Computed values

Compound	Space group	System	Functional	Result	measured
Ti5As3	P63/mcm	-	r2SCAN	formation energy -0.96 eV per atom	-
CeNpS4	P4/mmm	-	r2SCAN	mean Bader charge (Ce) 1.99 e; mean Bader charge (Np) 2.08 e; mean Bader charge (S) -1.02 e	-
Ta2Cr4Ge3C3	C2/c	-	r2SCAN	formation energy -0.20 eV per atom	-
orthorhombic ScGe2(010) with a hexagonal WC(10-10) overlayer	-	-	r2SCAN+rVV10	work of separation 3.16 J/m²; shortest distance across 1.96 Å; contact potential 0.445 eV	-
Nb4WMn5	P4/mmm	-	r2SCAN	electrons per atom (filled shells, Nb 4d) 4.3; band centre from the Fermi level (filled shells, Nb 4d) -3.00 eV; electrons per atom (filled shells, W 5d) 4.9; band centre from the Fermi level (filled shells, W 5d) -3.62 eV; electrons per atom (filled shells, Mn 3d) 5.9; band centre from the Fermi level (filled shells, Mn 3d) -2.22 eV	-
La4SiSeS2	P2/m	-	r2SCAN+rVV10	permittivity at 633 nm (ε1) 2.2; permittivity at 633 nm (ε2) 6.4	-
tantalum disulfide (TaS2)	R-3m	-	r2SCAN+rVV10	unscreened plasma energy of free electrons 4.70 eV; least unscreened plasma energy over polarisations 1.42 eV; lowest plasmon 21.69 eV; interband onset 0.88 eV; plasmonic quality −ε1/ε2 at 633 nm 0.19; sunlight absorbed by an opaque piece 55 %	TaS2 (P63/mmc): plasma energy 2.98 eV (single crystal, in the basal plane, in-plane reflectivity)
VCr2Pt8	Immm	(001) surface, 11.5 Å film	PBEsol	work function 5.07 eV	-